Computed values

Calculations on a neutral Hg vacancy in HgCdTe2 in R3m (Hg-rich) with r²SCAN+rVV10 yield a unrelaxed formation energy of 2.00 eV and a change of net moment of 0.0 μB.
Calculations on cubic La6Al2ON in Fm-3m, No. 225 with r²SCAN+rVV10 yield a bulk modulus of 71 GPa.
Calculations on orthorhombic AgGeS2 in Pmn21, No. 31 with r2SCAN meta-GGA yield an interband ε2 (3 eV) of 3.9 and an interband ε2 (5 eV) of 6.2.
With r²SCAN+U, we obtain for monoclinic Fe4O5 in C2, No. 5 a largest altermagnetic splitting of 0.17 eV, a mean altermagnetic splitting of 0.053 eV and a lead of the best altermagnetic order over the best other of 47.4 meV per magnetic atom.
Calculations on tetragonal VRh3Zn2 in P4/mmm, No. 123 with r2SCAN meta-GGA yield a plasma frequency of 3.57 eV, a rms Fermi velocity of 4.01 ×10⁵ m/s, a resistivity times mean free path of 16.7 ×10⁻¹⁶ Ω m², a lowest plasma frequency of 3.38 eV, a highest plasma frequency of 3.66 eV and a resistivity times mean free path along best axis of 14.8 ×10⁻¹⁶ Ω m².
With r2SCAN meta-GGA, we obtain for triclinic barium germanate in P-1, No. 2 a shear modulus of 19.9 GPa, a Young's modulus of 52.8 GPa, a Poisson ratio of 0.33, a density of 4.71 g/cm³, a hydrostatic bulk modulus of 47.4 GPa and a universal anisotropy index of 1.3. When BaGeO3 (hexagonal) is measured, the density is 4.73 g/cm³.
Calculations on trigonal CdZn3S3Te in P3m1, No. 156 (uniaxially strained by +1.5% along [1-100]) with Stillinger-Weber (force field) yield a lowest optical phonon at the zone centre (negative if imaginary) of 57.10 cm⁻¹.
Calculations on rhombohedral LaYSc2In4 in R-3m, No. 166 with r2SCAN meta-GGA yield a bulk modulus of 62 GPa.
With r2SCAN meta-GGA, we obtain for L12 MnPt3 in Pm-3m, No. 221 (at T = 300 K) a frequency below which heat is carried (50%) of 65 cm-1 and a frequency below which heat is carried (90%) of 140 cm-1.
With r2SCAN meta-GGA, we obtain for orthorhombic La2ZnAl in Pmm2, No. 25 a mean Bader charge (La) of 1.03 e, a mean Bader charge (Zn) of -1.01 e and a mean Bader charge (Al) of -1.05 e.
With r2SCAN meta-GGA, we obtain for CrMnFeSb in F-43m a bulk modulus of 104 GPa.
With rev-vdW-DF2, we obtain for NbMn2 in P63/mmc an energy of formation of -0.19 eV per atom. Measurements on it find a formation enthalpy of -0.1556 eV/atom (C14 Laves, MgZn2-type, 298 K, drop isoperibolic calorimetry in Ni bath).
Calculations on tetragonal Mn2NiGa in I-4m2, No. 119 with r2SCAN meta-GGA yield a quadrupole coupling size (Ga) of 1.29 MHz and a highest NQR line (Ga) of 0.646 MHz.
Calculations on triclinic C7H5NS5 in P-1, No. 2 (-1.5% strain along [100], no Poisson relaxation) with r²SCAN+D3(BJ) yield a mean distance to the nearest neighbour of 1.340 Å, a shortest distance from S to its first shell of neighbours of 1.351 Å and a longest distance from S to its first shell of neighbours of 1.698 Å.
Calculations on orthorhombic Ra2HgF8 in Immm, No. 71 with HSE06 hybrid DFT yield a sizes of the largest moments within atomic spheres (F) of 0.20 μB and a sizes of the largest moments within atomic spheres (Hg) of 0.15 μB.
Calculations on orthorhombic Ta2NiH3 in Pna21, No. 33 with r2SCAN meta-GGA yield a volume of 8.8 Å³ per atom.
Calculations on ilmenite-type CuVO3 in R-3 with BSE on r²SCAN yield a linear dichroism of the O K edge of 1.29 Mb and a depth of the O K edge's first peak under the conduction band by the Bethe-Salpeter equation of 0.5 eV.
With r²SCAN+rVV10, we obtain for KLiTe2 in Pnma a theoretical least direct gap with spin-orbit coupling of 0.88 eV.
With r2SCAN meta-GGA, we obtain for orthorhombic LaAu3Al2 in Cmmm, No. 65 a colour CIELAB (L*) of 80, a colour CIELAB (a*) of -7, a colour CIELAB (b*) of 8 and a colour CIELAB (C*) of 11.
With HSE12s+SOC, we obtain for cubic PtPb2 in Fm-3m, No. 225 a density of states within about 0.2 eV of the Fermi level of 0.421 states/eV per atom and a mean Fermi velocity of 8.931 10⁵ m/s.
With r2SCAN meta-GGA, we obtain for NbIrSi in P21/m a permittivity at 633 nm (ε1) of 10 and a permittivity at 633 nm (ε2) of 30.
With HSE06 hybrid DFT, we obtain for orthorhombic GdBiFe2O6 in Pmn21, No. 31 a theoretical band gap of 3.09 eV. In the lab, GdBiFe2O6 (alloy, Pnma) shows a band gap of 1.8 eV (UV-vis absorption).
Calculations on Ra2SrPuO6 in P21/c with r²SCAN+U yield a largest spin moment within a sphere of 2.14 μB and a best other order less best altermagnet of -1.9 meV per magnetic atom.
With r2SCAN meta-GGA, we obtain for tetragonal TaNiPtCu in I-4m2, No. 119 a states at Fermi level with spin-orbit coupling of 0.43 per eV per atom and a cohesive energy with spin-orbit coupling of 5.71 eV/atom.